Calculated properties

r2SCAN predicts that Ca2CuZn (Amm2) has an E_hull of 4 meV/atom, an E_coh of 2.56 eV/atom, an electronic density of states at the Fermi level N(E_F) of 0.62 per eV per atom, a bare linear specific-heat coefficient γ_b of 5.84 mJ/(mol K²) and a density of 3.48 g/cm^3.

r2SCAN predicts that trigonal Ti3CSbN (P-3m1, no. 164) has an E_hull of 93 meV/atom, an E_coh of 5.93 eV/atom, an electronic density of states at the Fermi level N(E_F) of 0.54 per eV per atom, a bare linear specific-heat coefficient γ_b of 7.68 mJ/(mol K²), a density of 6.20 g/cm^3 and a ΔE_f with SOC of -1.099 eV/atom.

PBEsol+DMFT predicts that B11 AuTi (P4/nmm, no. 129) (-0.8% strain applied along the [001] axis) has a coefficient of the T-linear term in the electronic heat capacity of 2.932 mJ/(mol K²).

r2SCAN gives monoclinic Co3ZrP2 (C2/m, no. 12) an E_hull of 50 meV/atom, an E_coh of 5.28 eV/atom, an electronic density of states at the Fermi level N(E_F) of 0.37 per eV per atom, a bare linear specific-heat coefficient γ_b of 5.22 mJ/(mol K²) and a density of 7.50 g/cm^3.

r2SCAN predicts that orthorhombic CoFe7 (Immm, no. 71) has an E_hull of 3 meV/atom, an E_coh of 4.74 eV/atom, an electronic density of states at the Fermi level N(E_F) of 0.58 per eV per atom, a bare linear specific-heat coefficient γ_b of 10.96 mJ/(mol K²) and a density of 8.05 g/cm^3.

r²SCAN+rVV10 gives non-crystalline SiN1.222 (ρ = 3.076 g/cm³) (remark: a learned potential made the glass) a vibrational entropy at 300 K of 1.20 k_B per atom and a zero-point vibrational energy (ZPVE) of 108 meV/atom.

r2SCAN predicts that Ba3Au4Ge2 (C2/m) has an E_hull of 41 meV/atom, an E_coh of 3.80 eV/atom, an electronic density of states at the Fermi level N(E_F) of 0.54 per eV per atom, a bare linear specific-heat coefficient γ_b of 11.52 mJ/(mol K²), a density of 8.74 g/cm^3 and a ΔE_f with SOC of -0.741 eV/atom.

r2SCAN predicts that HfTiRh (P4/mmm) has an E_hull of 31 meV/atom, an E_coh of 6.12 eV/atom, an electronic density of states at the Fermi level N(E_F) of 0.59 per eV per atom, a bare linear specific-heat coefficient γ_b of 4.17 mJ/(mol K²), a density of 10.77 g/cm^3 and a ΔE_f with SOC of -0.628 eV/atom.

r²SCAN+rVV10 gives orthorhombic Bi2PdRhSr2 (Ibam, no. 72) an E_hull of 111 meV/atom, an E_coh of 3.86 eV/atom, an electronic density of states at the Fermi level N(E_F) of 0.78 per eV per atom, a bare linear specific-heat coefficient γ_b of 11.10 mJ/(mol K²), a density of 8.14 g/cm^3 and a ΔE_f with SOC of -0.622 eV/atom.

r2SCAN gives trigonal Bi4Mg5Sr (P-3m1, no. 164) a lowest optical phonon frequency at Γ (imaginary shown as negative) of 33.23 1/cm, a coefficient of linear expansion at 300 K averaged over the three principal axes of 17.85 10⁻⁶/K, a heat-capacity-weighted average of the mode Grüneisen parameters at 300 K of 1.571, a heat capacity at 300 K under constant pressure of 245.2 J/(mol K) and an entropy at 298.15 K of 420.8 J/(mol K).

r2SCAN predicts that monoclinic HfNpCe2N4 (P2/m, no. 10) has an E_hull of 11 meV/atom, an E_coh of 6.47 eV/atom, an electronic density of states at the Fermi level N(E_F) of 0.63 per eV per atom, a bare linear specific-heat coefficient γ_b of 11.84 mJ/(mol K²), a density of 10.74 g/cm^3 and a ΔE_f with SOC of -1.751 eV/atom.

PBEsol+DMFT predicts that trigonal MoW2Ta2N5 (P3m1, no. 156) has a coefficient of the T-linear term in the electronic heat capacity of 10.05 mJ/(mol K²).

r2SCAN gives Ruddlesden–Popper TiLaLiO4 a phonon entropy at 50 K of 7.0 J/(mol K), a phonon entropy at 100 K of 30.1 J/(mol K), a phonon entropy at 200 K of 85.4 J/(mol K), a phonon entropy at 298 K of 134.4 J/(mol K), a phonon entropy at 600 K of 240.1 J/(mol K) and a phonon entropy at 1000 K of 324.8 J/(mol K).

r2SCAN predicts that tetragonal In4Ir5Fe (P4/mmm, no. 123) has an E_hull of 72 meV/atom, an E_coh of 5.13 eV/atom, an electronic density of states at the Fermi level N(E_F) of 0.37 per eV per atom, a bare linear specific-heat coefficient γ_b of 8.7 mJ/(mol K²), a density of 15.19 g/cm^3 and a ΔE_f with SOC of -0.122 eV/atom.

r2SCAN predicts that CaAuSn2 (Cmcm) has an E_hull of 111 meV/atom, an E_coh of 3.50 eV/atom, an electronic density of states at the Fermi level N(E_F) of 0.28 per eV per atom, a bare linear specific-heat coefficient γ_b of 2.68 mJ/(mol K²), a density of 7.95 g/cm^3 and a ΔE_f with SOC of -0.498 eV/atom.

PET-OMAD-S (machine-learned potential) gives orthorhombic CuSr2O3 (Immm, no. 71) a lowest optical phonon frequency at Γ (imaginary shown as negative) of 117.3 1/cm, a coefficient of linear expansion at 300 K averaged over the three principal axes of 12.95 10⁻⁶/K, a heat-capacity-weighted average of the mode Grüneisen parameters at 300 K of 1.545, a heat capacity at 300 K under constant pressure of 132.24 J/(mol K) and an entropy at 298.15 K of 149.58 J/(mol K).

PBEsol gives AlAsO4 (Cmcm) a lowest optical phonon frequency at Γ (imaginary shown as negative) of 160.9 1/cm, a mean clamped-ion dielectric constant of 3.494, a coefficient of linear expansion at 300 K averaged over the three principal axes of 8.255 10⁻⁶/K, a heat-capacity-weighted average of the mode Grüneisen parameters at 300 K of 0.960, a heat capacity at 300 K under constant pressure of 103.02 J/(mol K) and an entropy at 298.15 K of 85.80 J/(mol K).

r2SCAN predicts that orthorhombic Pd2AcSr (Amm2, no. 38) has an E_hull of 0.0 meV/atom, an E_coh of 4.12 eV/atom, an electronic density of states at the Fermi level N(E_F) of 0.52 per eV per atom, a bare linear specific-heat coefficient γ_b of 4.88 mJ/(mol K²), a density of 7.90 g/cm^3 and a ΔE_f with SOC of -0.737 eV/atom.

r2SCAN predicts that orthorhombic Pt5RuSc6 (Cmmm, no. 65) has an E_hull of 20 meV/atom, an E_coh of 6.11 eV/atom, an electronic density of states at the Fermi level N(E_F) of 0.54 per eV per atom, a bare linear specific-heat coefficient γ_b of 15.1 mJ/(mol K²), a density of 10.69 g/cm^3 and a ΔE_f with SOC of -1.186 eV/atom.

r²SCAN with the coupling to phonons gives hexagonal RuScSi (P-62m, no. 189) a Sommerfeld coefficient γ (r2SCAN, SOC-corrected where applicable) of 1.83 mJ/(mol K²). In the lab, RuScSi (Pnma) shows a Sommerfeld coefficient of 12.09 mJ/(mol K²) (from 1.8 to 6 K, from the heat capacity, on a polycrystal).

r2SCAN gives orthorhombic PdNb14Ta (Cmmm, no. 65) an E_hull of 21 meV/atom, an E_coh of 6.42 eV/atom, an electronic density of states at the Fermi level N(E_F) of 1.07 per eV per atom, a bare linear specific-heat coefficient γ_b of 40.3 mJ/(mol K²), a density of 9.28 g/cm^3 and a ΔE_f with SOC of -0.041 eV/atom.

PBEsol+DMFT predicts that orthorhombic CoLu (Cmcm, no. 63) has a coefficient of the T-linear term in the electronic heat capacity of 5.548 mJ/(mol K²).

r²SCAN+rVV10 predicts that C16H10CdN6S2 (P-1) has a phonon entropy at 50 K of 49 J/(mol K), a phonon entropy at 100 K of 140 J/(mol K), a phonon entropy at 200 K of 290 J/(mol K), a phonon entropy at 298 K of 420 J/(mol K), a phonon entropy at 600 K of 752 J/(mol K) and a phonon entropy at 1000 K of 1082 J/(mol K).

r2SCAN gives monoclinic Ga2Ba3Ge2 (C2/m, no. 12) an E_hull of 84 meV/atom, an E_coh of 3.39 eV/atom, an electronic density of states at the Fermi level N(E_F) of 0.52 per eV per atom, a bare linear specific-heat coefficient γ_b of 8.54 mJ/(mol K²) and a density of 5.25 g/cm^3.